Computed values

* TiZrGe2Te2 in P4mm: GGA-PBEsol lattice parameter a 3.788 angstrom, lattice parameter c 8.329 angstrom, mass per unit volume 7.495 g/cm³, average distance from each atom to its closest neighbor 2.792 angstrom
* Ta2SrBa3O9 in P-3m1, +2% biaxial strain parallel to (0001), zero out-of-plane strain: GGA-PBEsol strain energy Es 10.28 meV/atom, average in-plane stress (tensile positive) 5.103 GPa
* HgAu2Cs2 in I4/mmm, start: r²SCAN: G0W0 from r2SCAN lowest direct r2SCAN+G0W0 bandgap 1.81 eV, difference between the direct and fundamental band gaps (G0W0 from r2SCAN) 0.06 eV
* Ti12Cu9Bi2O36 in P-3: r2SCAN+U absolute local spin moment on Cu including SOC 0.69 μ_B
* CoAu8 in I4/mmm: r²SCAN magnetic moment 0.00 Bohr magnetons per atom
* IrCa3SrO6 in C2, (010) surface, terminated by 2 Sr, with 2 O beneath: r²SCAN vacuum work function 2.21 eV
* C30H12O4 in P-1, 6 GPa: AK13 computed minimum vertical band gap 1.349 eV [observed: C30H12O4 (P-1): optical gap = 2.2 eV (film, UV-vis absorption onset)]
* V4Ga3Al2 in C2/m: r²SCAN free-carrier plasma frequency 2.20 eV, vF,rms 3.01 ×10⁵ m/s, ρ0 × λ 32.7 ×10⁻¹⁶ Ω m², lowest Drude plasma frequency 1.17 eV, maximum plasma energy ħω_p 2.96 eV, best-axis ρλ 19.2 ×10⁻¹⁶ Ω m²
* PdSe2 in P21/c, Se vacancy: r2SCAN+rVV10 with HSE06 band edges number of unpaired electrons per defect of charge 0 0.00, number of unpaired electrons per defect of charge -1 1, number of unpaired electrons per defect of charge -2 0.00
* InAuSr in Pnma: GGA-PBEsol bulk modulus B0 57 GPa
* Rb3U3TiS8 in R-3m: r2SCAN+rVV10 Ti quadrupolar coupling magnitude 12.9 MHz, highest Ti NQR frequency 2.76 MHz
* Ru3TiSc2 in P4/mmm: r²SCAN average volume per atom 15.6 A^3/atom
* MgGeIn2O5 in P3m1: RPA@r2SCAN formation energy per atom -1.65 eV atom⁻¹
* Nb5YK2O15 in Cmmm: r²SCAN mean Bader basin volume V_Bader of K 19.1 Å3, mean Bader basin volume V_Bader of Y 12.0 Å3, mean Bader basin volume V_Bader of Nb 9.0 Å3, mean Bader basin volume V_Bader of O 14.2 Å3
* TlK3S3 in C2/m: r2SCAN+rVV10 effective mass of electrons 0.42 m0
* ZnPd2Ni in Fm-3m, cell parameters taken from NiAu2Zn: WC density of states within about 0.2 eV of the Fermi energy 1.203 states/eV per atom, Fermi-surface average of vF 1.715 10⁵ m/s, spin polarisation in the vicinity of the Fermi level -70.72 %, maximum local spin moment 0.570 μ_B
* TiZrSe3Te in Cm, -3% biaxial strain parallel to (100), zero out-of-plane strain: DFT-LDA density of states within about 0.2 eV of the Fermi energy 0.274 states/eV per atom
* GeBr2 in P21/c: r2SCAN+rVV10 C46 -1.0 GPa
* NH4Mo6S12·3NH3 in Pm: r2SCAN+rVV10 magnetic moment 0.00 Bohr magnetons per atom
* amorphous Si37Te63: r2SCAN+rVV10 (remark: a learned potential made the glass) mass density ρm 4.315 g/cm³, modulus of elasticity in tension 19.2 GPa, average number of nearest neighbors per atom 2.76, mean bond length ⟨d⟩ 2.527 angstrom, energy of formation 0.0219 eV atom⁻¹
* LiScPo2 in P-3m1: r2SCAN+rVV10 shifted to the HSE06 gap no(589 nm) 4.14, refractive index n in the crystallographic c direction at λ = 589 nm 3.75
* YIrSi in Pnma, neutral Si vacancy, 24-atom cell: r²SCAN mean radial shift ⟨Δr⟩ of the defect's first neighbours (negative if inward) 0.220 angstrom, maximum displacement of a host atom from its unrelaxed position 0.255 angstrom
* SrMo2Si2C in P4/mmm: r²SCAN R(450 nm) 46 %, R(550 nm) 55 %, R(633 nm) 55 %, R(650 nm) 54 %
* Au2Ag3La2 in C2/m: r²SCAN bulk modulus B0 78 GPa
* I4/mmm TiAl3(101) on P63mc InN(0001)B, fit 2: r2SCAN+rVV10 smallest cross-interface atomic separation 1.84 angstrom, interfacial dipole -0.412 eV
* Sc8As3PS4 in R-3m: r²SCAN ε2^inter(3 eV) 7.5, ε2^inter(5 eV) 7.6
* Gd3(SeO3)4F in P63mc: r²SCAN d ln M/d ln V 0.01, bulk modulus under hydrostatic loading 53.0 GPa
* V3B4 in Immm, under uniaxial strain of -1% in the [100] direction: r²SCAN density of states within about 0.2 eV of the Fermi energy 0.385 states/eV per atom, strain energy Es 1.667 meV/atom, tension-positive uniaxial stress -6.362 GPa
* Na2AgPO4 in I-42m, neutral P vacancy, 32-atom cell: DD-r2SCANH (remark: doubtful) computed maximum bandgap in the neighbourhood of the Fermi energy 2.990 eV
* scheelite-type WBaO4, -2% (001) biaxial strain: r²SCAN lowest ω_opt(Γ) (< 0 if imaginary) 58.20 cm^-1, average electronic part of the relative permittivity 3.299, mean long-wavelength refractive index 1.816, signed birefringence (nε − nω) 0.001 [observed: unstrained WBaO4 (tetragonal, I41/a): refractive index = 1.84 (at 1064 nm)]
* Rb2PO3F in Pnma, conduction electrons: r2SCAN + spin-orbit coupling thermoelectric power (TEP) at 300 K with doping of 1e+18 per cubic centimetre -401 uV/K, thermoelectric power (TEP) at 300 K with doping of 1e+19 per cubic centimetre -210 uV/K, thermoelectric power (TEP) at 300 K with doping of 1e+20 per cubic centimetre -66 uV/K
* CdAgAsTe3 in Cc: r2SCAN+rVV10 n(Ag 4d) per atom summed over filled states 9.9, normalized first moment of the occupied Ag 4d projected density of states about the VBM -3.85 eV, n(Cd 4d) per atom summed over filled states 10, normalized first moment of the occupied Cd 4d projected density of states about the VBM -8.65 eV, n(As 4s) per atom summed over filled states 1.8, normalized first moment of the occupied As 4s projected density of states about the VBM -10.90 eV